Nb2Se [P4/nmm]
functional: optB86b-vdW
E_exfol: 34.1 meV Å⁻²

MnCo2Ga2 [P-3m1, #164]
functional: DFT-r2SCAN
largest atomic magnetic moment: 3.45 μ_B
volume magnetization μ_0M: 0.00 T
absolute spin polarisation at the Fermi level: 0.0 %
energy advantage of parallel spin alignment over the best alternative arrangement: -36 meV per magnetic atom

ScInN2 [R3m, #160]
functional: DFT-r2SCAN
conduction-band effective mass: 0.22 mₑ

B2 LaMg
functional: DFT-PBEsol
calculated energy band gap: 0.00 eV
lab value: band gap 0 eV (a metal, no gap)

PdPtSn2 [P-3m1, #164]
functional: DFT-PBEsol
elastic Debye temperature θ_D: 232.8 K

LaYO3 [C2/m], -2% biaxial strain in the (001) plane
functional: DFT-r2SCAN
remark: doubtful
conduction-band effective mass: 1.35 mₑ

MgZnO2 [R-3m]
functional: DFT-r2SCAN
calculated energy band gap: 3.38 eV
lab value: MgZnO2 (alloy, P63mc): band gap 4.5 eV (film)

Sr defect in 1e17 cm⁻³ doped Ga18In18N36 of thickness 400 nm
functional: VASP (PBE)
defect level above the VBM: 0.4292 eV
open-circuit voltage: 1.39 V
PCE: 18.3 %